Laboratory data

Fe2PO5 (I41/amd, Z = 4, 293 K, diffraction) by measurement -> cell volume 354.7 Å³
Er2Ru2O7 (Fd-3m, Z = 8, diffraction) by measurement -> cell volume 1032 Å³
SrLa2Al2O7 (alloy, I4/mmm, Z = 2, X-ray Rietveld refinement) by measurement -> cell volume 287.2 Å³
BiCoO3 (tetragonal perovskite, P4mm, 5 atoms per cell, powder, 5 K) by measurement -> cell volume 65.31 Å³
LaRu2 (Fd-3m, Z = 8, powder, 293 K, X-ray diffraction) by measurement -> cell volume 457.2 Å³
AlPO4 (P2/c, Z = 6, 300 K, diffraction) by measurement -> cell volume 461.4 Å³
Mn (P4132, 20 atoms per cell, diffraction) by measurement -> cell volume 251.8 Å³
Nd (β (bcc), Im-3m, 2 atoms per cell, above 863 °C) by measurement -> cell volume 70.44 Å³